DFT results

With r²SCAN, we obtain for rhombohedral CaO3Ti (R-3) a mean atomic volume of 12.1 Å³ per atom. Experiment gives CaO3Ti (Pnma) a volume of 11.17 Å³/atom (298 K, diffraction).
With r²SCAN, we obtain for HfCr2Pt9 (P4/mmm) a plasma frequency ω_p of 4.10 eV, a r.m.s. Fermi speed of 3.16 ×10⁵ m/s, a λ × ρ_0 of 11.3 ×10⁻¹⁶ Ω m², a smallest principal plasma frequency of 3.43 eV, a highest plasma frequency ω_p in any direction of 4.39 eV and a resistivity scaling figure of merit ρλ for the best axis of 9.73 ×10⁻¹⁶ Ω m².
Calculations on the trigonal Mg3Sb2 (10-11)/tetragonal Ba2HfS4 (110) heterojunction with r2SCAN+rVV10 with HSE06 band edges yield a valence band discontinuity ΔE_v (positive if higher in Mg3Sb2) of 2.07 eV and a conduction band discontinuity ΔE_c (positive if higher in Mg3Sb2) of 0.97 eV.
With HSE06, we obtain for yttrium iron garnet (Fe5O12Y3) (remark: doubtful: the run may have ended in a false, metastable or unconverged electronic or spin state) a calculated band gap of 3.14 eV. Experiment gives Fe5O12Y3 (Ia-3d) a band gap of 2.8 eV.
Calculations on monoclinic Se6Sn5 (C2/m) with optB86b-vdW yield a ΔE_f of -0.41 eV per atom.
Calculations on C16H24CoKO10 (R3) with r2SCAN+rVV10 yield an elastic constant C11 of 19.0 GPa, an elastic constant C12 of 8.3 GPa, an elastic constant C13 of 8.0 GPa, an elastic constant C33 of 17.3 GPa, an elastic constant C44 of 2.2 GPa and an elastic constant C14 of -0.1 GPa.
Calculations on triclinic GaInS3SeZn (P1) with r²SCAN yield an electron effective mass of 0.23 mₑ.
With r²SCAN, we obtain for orthorhombic CaGa4Sr2 (Immm) a Fermi-level DOS projected onto Sr 4d orbitals (per eV per Sr atom) of 0.44, a Fermi-level DOS projected onto Ca 3d orbitals (per eV per Ca atom) of 0.40, a Fermi-level DOS projected onto Ga 4s orbitals (per eV per Ga atom) of 0.006 and a Fermi-level DOS projected onto Ga 4p orbitals (per eV per Ga atom) of 0.60.
Calculations on monoclinic AsBa4N (P2/m) with r2SCAN+rVV10 yield a calculated band gap of 0.00 eV.
With r2SCAN with HSE06 band edges, we obtain for zirconium at the yttrium position in M-O4TaY (C2/c) a number of unpaired spins in charge state +1 of 0.00, a number of unpaired spins in charge state 0 of 1 and a number of unpaired spins in charge state -1 of 0.00.
Calculations on orthorhombic Al5BaCo2 (Immm) with r²SCAN yield a ρλ product along the least favorable axis of 52.4 ×10⁻¹⁶ Ω m².
With r2SCAN+rVV10, we obtain for monoclinic Cs6InO3 (C2/m) (wavelength: 555, thickness: 200) a CIELAB red–green component of 22, a CIE 1976 colour parameter b* of 18, a chroma C* of 29, a planar-surface α_s of 67 %, a light transmittance τ_v of a layer of thickness 200 nm under daylight illumination of 33 % and a photon-energy span of the hyperbolic band of 0.00 eV.
With DSH, we obtain for Ni substituting for In (site 2 of 2) in γ-InSe (R3m) (1 in 14) a calculated max. energy gap near E_F of 2.250 eV and a maximum local spin moment of 1.708 μ_B. Experiment gives undoped InSe (γ, R3m) a band gap of 1.25 eV (single crystal, 298 K, PL peak energy, exfoliated multilayer flake about 20 nm thick, photoluminescence).
Calculations on trigonal S2V (P-3m1) (on the lattice of SeS2) with LDA yield a calculated band gap of 0.00 eV.
Calculations on monoclinic C12H13Br2OP (Cc) with r2SCAN + SOC yield a bandgap (r2SCAN, SOC included) of 3.66 eV.
Calculations on monoclinic AuNaPaTe3 (P2_1/m) with r2SCAN+rVV10 yield an electron effective mass of 1.00 mₑ.
Calculations on monoclinic Mg3O8Ta2 (C2/c) with r²SCAN yield a hole band mass in a direction inclined at 14° to [100] of 3.1 mₑ, a hole effective mass along the b axis of 4.6 mₑ and a hole eff. mass (14° from ab-plane normal) of 9.9 mₑ.
With r²SCAN, we obtain for rhombohedral As2CaGa2 (R-3m) (at 600 K) a phonon thermal conductivity (κ_ph) of 3.8 W/(m K), a κ_L (isotopically pure) of 3.8 W/(m K), a phonon thermal conductivity κ_ph in grains of size 100 nm of 3.0 W/(m K), a lattice thermal diffusivity of 2.1 mm²/s, a C_V of 1.78 MJ/(m³ K) and an anharmonic linewidth/frequency (heat-capacity-weighted, %) of 2.4.
With BEEF-vdW, we obtain for NaH (Fm-3m) a ΔE_f of -0.23 eV per atom. In experiments on it, the formation enthalpy is -56.275 kJ/mol, or -0.29163 eV/atom (298.15 K).
With r²SCAN, we obtain for tetragonal Ga3Nb5 (I4/mcm) a rigidity modulus of 84 GPa and an elastic modulus of 218 GPa.
With PBEsol + SOC, we obtain for tetragonal Ca2CuPt3Si4 (P-4m2) a dimensionless electron–phonon coupling (EPC) strength λ of 0.52, a proportion of the total e-ph coupling strength λ carried by the three lowest-lying branches of 37 %, a T_c of 0.99 K, an anisotropic superconducting transition temperature of 1.0 K, a Tc (McMillan) of 1.2 K and an Allen–Dynes T_c of 1.3 K.
Calculations on BiTaO4 (C2/c) with r2SCAN shifted to the HSE06 gap + SOC yield a n_∞ of 2.23, an electronic dielectric constant of 4.99, a n(589 nm) of 2.34, a long-wavelength refractive-index anisotropy of 0.356, a birefringence (λ = 589 nm) of 0.412 and an Abbe number (ν_d) of 15.
With r2SCAN+rVV10, we obtain for orthorhombic Bi3Mg6Sb (Cmc2_1) a Bader partial charge averaged over Mg sites of 1.53 e, a Bader partial charge averaged over Bi sites of -2.31 e and a Bader partial charge averaged over Sb sites of -2.25 e.
With r2SCAN+rVV10, we obtain for orthorhombic CaLiPaS4 (Imma) an energy above the ground-state hull of 46 meV/atom, an energy of cohesion of 5.19 eV per atom, a density of 3.82 g/cc and a formation energy E_f calculated with spin–orbit coupling (SOC) of -1.910 eV per atom.